Calculated properties

## Ag5PdTe6 [C2/m, monoclinic]
r²SCAN+rVV10 results
per-atom electron population of the occupied Ag(4d) states: 9.8
centre of gravity of the occupied Ag 4d states with respect to the Fermi energy: -4.55 eV
per-atom electron population of the occupied Pd(4d) states: 9.2
centre of gravity of the occupied Pd 4d states with respect to the Fermi energy: -3.47 eV
per-atom electron population of the occupied Te(5s) states: 1.9
centre of gravity of the occupied Te 5s states with respect to the Fermi energy: -11.48 eV

## MgCu2SiSe4 [Pmn21], +2.4% uniaxial strain along [010], other dimensions held
DFT (r2SCAN) results
remark: doubtful
average ε_∞: 7.049
polarization-averaged long-wavelength refractive index: 2.655

## ordered Ba0.25Ca0.75Se [P63/mmc, hexagonal], evaluated at temperature T = 300 K
r²SCAN+rVV10 results
Λ_median of heat-carrying phonons: 19 nm
median group velocity of heat-carrying phonons: 1.9 km s⁻¹
median phonon lifetime (heat-carrying modes): 12 ps

## Ag2AcLaSe4 [P2/m, monoclinic]
DFT-PBEsol results
electron band mass: 0.18 m_e

## P-4m2 AlGaAs2(112) [zincblende (110)] on Pmc21 AlGaN2(100) [wurtzite (11-20)]
r²SCAN+rVV10 results
work of separation: 1.34 J/m2
shortest nearest-neighbor distance across the interface: 1.88 Å
interface dipole Δ: 0.105 eV

## delafossite ScCuO2(11-20) surface [R-3m, rhombohedral], 8.0 Å slab
r²SCAN+D3(BJ)-ATM results
theoretical E_gap: 2.47 eV
experiment: bulk ScCuO2 (3-layer polytype, R-3m): optical gap 3.88 eV (powder, UV-vis absorption spectra)

## UAgP2 [I4/mmm, tetragonal]
DFT (r2SCAN) results
density of states within about 0.2 eV of the Fermi energy: 0.785 states/eV per atom
spin polarisation of the electronic states near the Fermi level: 73.86 %
maximum spin magnetic moment on a single atom: 1.927 μ_B

## Ta2NbMn3 [P4/mmm, tetragonal]
DFT (r2SCAN) results
resistivity–mean free path product along the worst axis: 16.9 ×10⁻¹⁶ Ω m²

## NiPd3Si4 [P21/m, monoclinic]
DFT (r2SCAN) results
elastic stiffness C11: 264 GPa
elastic stiffness C12: 138 GPa
elastic stiffness C13: 109 GPa
elastic stiffness C22: 197 GPa
elastic stiffness C23: 151 GPa
elastic stiffness C33: 251 GPa

## Ca7Tl2PbN2 [Cmmm, orthorhombic]
DFT (r2SCAN) results
plasma frequency: 2.83 eV
rms electron group velocity at E_F: 4.36 ×10⁵ m/s
λ × ρ_0: 29.1 ×10⁻¹⁶ Ω m²
lowest plasma frequency ω_p: 1.66 eV
largest intraband plasma frequency: 4.09 eV
ρ_0λ along the best axis: 15.3 ×10⁻¹⁶ Ω m²

## farringtonite magnesium orthophosphate [P21/c, monoclinic]
DFT (r2SCAN) results
ΔE_hull: 0.0 meV per atom
atomization energy per atom: 5.52 eV per atom
calculated density: 2.76 g/cm^3
experiment: density 2.74 g/cm³ (farringtonite, measured specific gravity)

## Ba3Mg4Ga4 [Immm, orthorhombic]
DFT (r2SCAN) results
nearest-neighbour Ga–Ga distance: 2.53 Å
minimum Mg–Ga interatomic distance: 2.97 Å
minimum Ba–Mg interatomic distance: 3.48 Å
minimum Ba–Ga interatomic distance: 3.49 Å

## CrRh2Ir [P4/mmm, tetragonal]
DFT (r2SCAN) results
DOS at the Fermi level (SOC included): 0.92 per eV per atom
spin-orbit-corrected cohesive energy E_coh: 5.28 eV per atom

## LaCuSn(10-12) surface [P63/mmc, hexagonal], outermost layer CuSn, subsurface 2 La
DFT (r2SCAN) results
displacement of surface copper atoms away from the middle of the slab: -0.92 Å
displacement of surface tin atoms away from the middle of the slab: -0.28 Å

## TeSe2 [P21, monoclinic], hole transport
HSE06+SOC results
S at carrier concentration 1e+18 cm⁻³ and T = 900 K: 636 uV/K
S at carrier concentration 1e+19 cm⁻³ and T = 900 K: 441 uV/K
S at carrier concentration 1e+20 cm⁻³ and T = 900 K: 250 uV/K
S at carrier concentration 1e+21 cm⁻³ and T = 900 K: 87 uV/K

## CsB3H8 (cesium octahydridotriborate) [Cmcm, orthorhombic], conduction electrons
HSE06+SOC results
S at carrier concentration 1e+18 cm⁻³ and T = 600 K: -714 uV/K
S at carrier concentration 1e+19 cm⁻³ and T = 600 K: -517 uV/K
S at carrier concentration 1e+20 cm⁻³ and T = 600 K: -328 uV/K
S at carrier concentration 1e+21 cm⁻³ and T = 600 K: -171 uV/K

## BaSbTe3 [P212121]
r²SCAN+rVV10 results
electron density-of-states effective mass: 0.65 m_e
300 K effective density of conduction-band states N_C: 1.3e+19 cm^-3
energy separation between the two lowest conduction bands: 0.00 eV
valence-band hole effective mass: 0.62 m_e
DOS effective mass m*_DOS (holes): 1.1 m_e
valence-band effective DOS at 300 K: 2.8e+19 cm^-3

## KMgBi [P4/nmm, tetragonal], conduction electrons
r²SCAN+SOC results
remark: The undoped crystal's own electrons and holes change the coefficient by 10 μV/K or more up to 10¹⁸ per cm³ at 900 K, and the second set's often at heavier doping and lower temperature too. Those values hang on the gap, and on giving electrons and holes the same relaxation time. r2SCAN usually makes a gap too narrow. HSE06 gives these bands a gap of 0.46 eV
largest ratio of power factor to scattering time at 300 K: 1.1 ×10¹⁰ W/(m K² s)
largest ratio of power factor to scattering time at 900 K: 11 ×10¹⁰ W/(m K² s)

## Li4Sn3O8 [R-3m, rhombohedral]
hybrid DFT (HSE06) results
theoretical minimum direct band gap: 4.49 eV
theoretical band gap in the presence of spin-orbit coupling: 4.49 eV
calculated density: 5.01 g/cm^3
formation energy with respect to competing phases: 45 meV per atom

## Sr2Ni3AgAs4 [P-4m2, tetragonal]
DFT (r2SCAN) results
hyperbolic bandwidth: 0.00 eV
⟨ε_2^inter⟩ (800–2500 nm): 35

## AgCuCrF6 [C2/c]
r²SCAN+U results
ΔE_hull: 34 meV per atom
calculated density: 4.56 g/cm^3

## Sc6Ag5Zn [Immm, orthorhombic]
DFT (r2SCAN) results
position of the reflectivity dip: 540 nm
reflectivity at the bottom of the spectral dip: 34 %

## Cs2Cd3Te4 [Ibam, orthorhombic]
Boltzmann equation in r²SCAN+rVV10 results
fraction of the phonon thermal conductivity carried by interband tunneling at 300 K (r2SCAN BTE): 20.00 %
r2SCAN Boltzmann-transport lattice thermal conductivity anisotropy (highest/lowest direction) at 300 K: 1.36
lattice contribution to the thermal conductivity along the least conducting axis at 300 K, calculated by solving the BTE with the r²SCAN functional: 0.44 W/m·K
mean relative phonon linewidth at 300 K (BTE, r2SCAN): 3.80 %
isotropically averaged lattice contribution to the thermal conductivity at 300 K (vdW-corrected r2SCAN): 0.53 W/m·K

## Ca5Cu [P4/mmm, tetragonal]
DFT (r2SCAN) results
atomization energy per atom: 2.37 eV per atom
calculated density: 2.06 g/cm^3